Calculated properties

Calculations on MnP-type rhodium monosilicide with r2SCAN+rVV10 yield a calculated band-gap energy of 0.00 eV.

With HSE, we obtain for ordered Cd0.8Zn0.2S (I-4m2) (-0.8% biaxial strain in the (001) plane) a calculated band-gap energy of 2.25 eV.

With HSE, we obtain for Ba2LuSbO6 (Fm-3m) a calculated band-gap energy of 5.35 eV.

With HSEsol, we obtain for NbAs (I41md) (-2.25% uniaxial strain along [110], other dimensions held) a calculated band-gap energy of 0.00 eV. Experimentally, unstrained NbAs (I41md) has a band gap of 0 eV (a metal, no gap).

Calculations on a (100) slab of CrB-type scandium monosilicide (4.0 Å film) with GGA-PBEsol yield a calculated band-gap energy of 0.00 eV. Experiment gives bulk ScSi (Cmcm) a band gap of 0 eV (metallic, no gap).

With HSE, we obtain for NbV3(PO4)6 (P1) a calculated band-gap energy of 2.08 eV.

Calculations on Rb3CoO4 (Imm2) with HSE yield a calculated band-gap energy of 3.02 eV.

With r2SCAN+U, we obtain for BiCuO3 (R3c) a calculated band-gap energy of 0.35 eV.

With HSE, we obtain for SrCa2PuSe4 (P2/m) a calculated band-gap energy of 0.00 eV.

With HSE, we obtain for C8H7N3O3 (Cc) a calculated band-gap energy of 2.72 eV.

Calculations on a random alloy of Ga1.875Lu0.125O3 (C2/m) with HSE yield a calculated band-gap energy of 4.17 eV.

Calculations on Li2Cu3Ni3 (Fmmm) with PBEsol+SOC yield a calculated band-gap energy of 0.00 eV.

With GGA-PBEsol, we obtain for Hg2Cd4S2Te3Se (Cm) a calculated band-gap energy of 0.00 eV.

Calculations on PtSe2Cl2 (C2/m) with HSE yield a calculated band-gap energy of 1.54 eV.

Calculations on IrCuAl4 (I422) with HSE yield a calculated band-gap energy of 0.00 eV.

Calculations on LaC2IO6 (C2/c) with HSE yield a calculated band-gap energy of 4.35 eV.